First-principles data

* La$_4$Ba$_3$O$_9$ (space group R3): DFT-r2SCAN 50 K vibrational entropy 67 J/(mol K), 100 K vibrational entropy 179 J/(mol K), 200 K vibrational entropy 368 J/(mol K), 298 K vibrational entropy 504 J/(mol K), 600 K vibrational entropy 766 J/(mol K), 1000 K vibrational entropy 966 J/(mol K)
* wurtzite GaN (space group P63mc): DFT-r2SCAN 50 K vibrational entropy 1.2 J/(mol K), 100 K vibrational entropy 6.4 J/(mol K), 200 K vibrational entropy 19.6 J/(mol K), 298 K vibrational entropy 31.8 J/(mol K), 600 K vibrational entropy 60.4 J/(mol K), 1000 K vibrational entropy 84.2 J/(mol K) [measured: standard entropy 36.4 J/(mol K) (at 298 K, by low-temperature heat-capacity calorimetry)]
* vanadium disulfide (VS$_2$) (space group R-3m): PBEsol+DMFT γ$_{el}$ 7.386 mJ/(mol K²)
* RuLa$_3$Ba (space group C2/m): DFT-r2SCAN E$_{hull}$ 77 meV atom⁻¹, cohesive energy (E$_{coh}$) 4.17 eV atom⁻¹, density of states at the Fermi energy 1.23 per eV per atom, γ$_{band}$ 14.45 mJ/(mol K²), theoretical density 5.53 g cm⁻³
* ζ-Zn$_{13}$Mn: DFT-r2SCAN E$_{hull}$ 11 meV atom⁻¹, cohesive energy (E$_{coh}$) 1.61 eV atom⁻¹, density of states at the Fermi energy 0.21 per eV per atom, γ$_{band}$ 7.0 mJ/(mol K²), theoretical density 7.44 g cm⁻³
* Pu$_3$NaCs$_4$Br$_{12}$ (space group Im-3m): r2SCAN+rVV10 E$_{hull}$ 6 meV atom⁻¹, cohesive energy (E$_{coh}$) 3.61 eV atom⁻¹, density of states at the Fermi energy 0.45 per eV per atom, γ$_{band}$ 21.4 mJ/(mol K²), theoretical density 4.81 g cm⁻³, SOC-corrected formation energy -1.918 eV atom⁻¹
* AlVC$_2$ (space group P3m1): PBEsol+DMFT γ$_{el}$ 3.204 mJ/(mol K²)
* Nb2MnFeIr2Al2 (space group P-4m2), +1.5% biaxial strain in the (001) plane, other dimensions held: PBEsol+DMFT γ$_{el}$ 39.456 mJ/(mol K²)
* Co$_5$TiSc$_2$B$_2$ (space group P4/mbm): DFT-r2SCAN E$_{hull}$ 28 meV atom⁻¹, cohesive energy (E$_{coh}$) 5.35 eV atom⁻¹, density of states at the Fermi energy 0.22 per eV per atom, γ$_{band}$ 5.1 mJ/(mol K²), theoretical density 6.61 g cm⁻³
* non-crystalline CoTiB (atomic ratio Co:Ti:B = 66:12:22): DFT-r2SCAN (remark: a learned potential made the glass) lattice vibrational entropy at 300 K 2.91 k_B per atom, zero-point energy per atom 51.1 meV atom⁻¹
* ZnFe$_3$B$_2$ (space group C2/m): DFT-r2SCAN E$_{hull}$ 42 meV atom⁻¹, cohesive energy (E$_{coh}$) 4.81 eV atom⁻¹, density of states at the Fermi energy 0.42 per eV per atom, γ$_{band}$ 5.94 mJ/(mol K²), theoretical density 7.31 g cm⁻³
* PrAgPb (space group P63mc): DFT-r2SCAN (remark: 4f levels left out) E$_{hull}$ 0.0 meV atom⁻¹, density of states at the Fermi energy 0.13 per eV per atom, γ$_{band}$ 0.93 mJ/(mol K²), theoretical density 9.44 g cm⁻³, SOC-corrected formation energy -0.581 eV atom⁻¹
* AuPd$_6$Fe$_2$ (space group C2/m): DFT-r2SCAN E$_{hull}$ 22 meV atom⁻¹, cohesive energy (E$_{coh}$) 4.28 eV atom⁻¹, density of states at the Fermi energy 0.63 per eV per atom, γ$_{band}$ 13.41 mJ/(mol K²), theoretical density 11.85 g cm⁻³, SOC-corrected formation energy -0.137 eV atom⁻¹
* AgRhIr$_2$ (space group Pmm2): PBEsol+DMFT γ$_{el}$ 10.424 mJ/(mol K²)
* Ta4WCr (space group P4/mmm): DFT-r2SCAN E$_{hull}$ 47 meV atom⁻¹, cohesive energy (E$_{coh}$) 7.21 eV atom⁻¹, density of states at the Fermi energy 0.87 per eV per atom, γ$_{band}$ 12.36 mJ/(mol K²), theoretical density 16 g cm⁻³, SOC-corrected formation energy -0.002 eV atom⁻¹
* Zn–Si–Ga–O glass (23.2 at.% Zn, 12.6 at.% Si, 6.3 at.% Ga and 57.9 at.% O): r2SCAN+rVV10 (remark: a learned potential made the glass) lattice vibrational entropy at 300 K 2.36 k_B per atom, zero-point energy per atom 77.3 meV atom⁻¹